Simulation summary

Zn2(BO3)(OH) [P21] | r2SCAN (remark: without LO-TO splitting) | top zone-centre optical mode: 3545 cm^-1
orthorhombic NbV [Pmm2] | PBEsol (remark: without LO-TO splitting) | top zone-centre optical mode: 254 cm^-1
BaCaCr2O8 [P-3m1] | r2SCAN (remark: has imaginary modes; without LO-TO splitting) | top zone-centre optical mode: 986 cm^-1
monoclinic Al2Se3 [Cc], -2% biaxial strain in the (001) plane | PBEsol (remark: without LO-TO splitting) | top zone-centre optical mode: 422 cm^-1
orthorhombic SnLi2O3 [Cmc21] | SevenNet-0+D3(BJ) (machine-learned potential) (remark: without LO-TO splitting) | top zone-centre optical mode: 669 cm^-1
MgCd3HgTe5 [R3m] | PET-OMat-S+D3(BJ) (machine-learned potential) (remark: without LO-TO splitting) | top zone-centre optical mode: 265 cm^-1
monoclinic TaB2F8 [C2/m] | HSE06+D3(BJ) (remark: without LO-TO splitting) | top zone-centre optical mode: 1292 cm^-1
tetragonal Zn3CdS4 [P-4m2] | r2SCAN (remark: without LO-TO splitting) | top zone-centre optical mode: 328 cm^-1
monoclinic CaGe3S4 [Pm], -1.2% biaxial strain in the (010) plane | r2SCAN+rVV10 (remark: doubtful: this method may have relaxed the cell to another structure than the given one; without LO-TO splitting) | top zone-centre optical mode: 358 cm^-1
rhombohedral Zn4HgSSe4 [R3m] | PET-MAD-S 1.6 (machine-learned potential) (remark: without LO-TO splitting) | top zone-centre optical mode: 313 cm^-1
hexagonal NbNaSe2 [P63/mmc] | PBEsol (remark: without LO-TO splitting) | top zone-centre optical mode: 315 cm^-1
monoclinic C6H2F4O2 [P21/c], +2% biaxial strain in the (010) plane | HSE06+D3(BJ) (remark: without LO-TO splitting) | top zone-centre optical mode: 3531 cm^-1
monoclinic Zn2Au2Pd5 [C2/m] | PET-OMAD-S (machine-learned potential) (remark: without LO-TO splitting) | top zone-centre optical mode: 210 cm^-1
Ti3AgGa2 [P4/mmm] | HSE06 (remark: without LO-TO splitting) | top zone-centre optical mode: 265 cm^-1
Cd2Sc3InO8 [R-3m] | PBEsol (remark: without LO-TO splitting) | top zone-centre optical mode: 612 cm^-1
H-phase AlTi2N, +1% biaxial strain in the (0001) plane | CHGNet 0.3.0 (machine-learned potential) (remark: without LO-TO splitting) | top zone-centre optical mode: 411 cm^-1
orthorhombic C6H8MnO4S2 [P21212] | r2SCAN+rVV10 (remark: without LO-TO splitting) | top zone-centre optical mode: 3093 cm^-1
monoclinic SnTi3O7 [P21/m] | r2SCAN (remark: has imaginary modes; without LO-TO splitting) | top zone-centre optical mode: 839 cm^-1
RuNi4 [R-3m] | MACE-MPA-0 (machine-learned potential) (remark: without LO-TO splitting) | top zone-centre optical mode: 270 cm^-1
Mo2RhCu5 [Amm2] | PET-OMat-S (machine-learned potential) (remark: without LO-TO splitting) | top zone-centre optical mode: 242 cm^-1
In3Te4 [R-3m] | r2SCAN+rVV10 (remark: without LO-TO splitting) | top zone-centre optical mode: 158 cm^-1
rhombohedral Ga4HgP4Se [R3m] | r2SCAN (remark: without LO-TO splitting) | top zone-centre optical mode: 378 cm^-1
rhombohedral VAlMg2O6 [R3] | r2SCAN (remark: without LO-TO splitting) | top zone-centre optical mode: 803 cm^-1
cubic AlCuIr2 [Fm-3m] | PET-OMat-S (machine-learned potential) (remark: without LO-TO splitting) | top zone-centre optical mode: 309 cm^-1
2H-SnS2 | revPBE+D3 (remark: without LO-TO splitting) | top zone-centre optical mode: 336 cm^-1 [measured: highest zone-centre phonon 339 cm⁻¹ (single crystal, room-temperature far-infrared reflectivity)]
monoclinic Al6InSb3As4 [C2/m] | PBEsol (remark: without LO-TO splitting) | top zone-centre optical mode: 274 cm^-1
CaLi2InS4 [I-42m] | vdW-DF-cx (remark: doubtful: it relaxed to a cell whose proportions differ from the given one's by over 8%; without LO-TO splitting) | top zone-centre optical mode: 435 cm^-1
Sc2InAlN4 [P4mm] | PBEsol (remark: without LO-TO splitting) | top zone-centre optical mode: 728 cm^-1
CsLi2As [R-3m] | PBEsol (remark: without LO-TO splitting) | top zone-centre optical mode: 431 cm^-1
InPO4 [I41/amd] | r2SCAN (remark: without LO-TO splitting) | top zone-centre optical mode: 1055 cm^-1
tetragonal NbScPb2O6 [P4/mmm] | PBEsol (remark: without LO-TO splitting) | top zone-centre optical mode: 747 cm^-1
orthorhombic AlZn2LaGe [Imm2] | PBEsol (remark: without LO-TO splitting) | top zone-centre optical mode: 282 cm^-1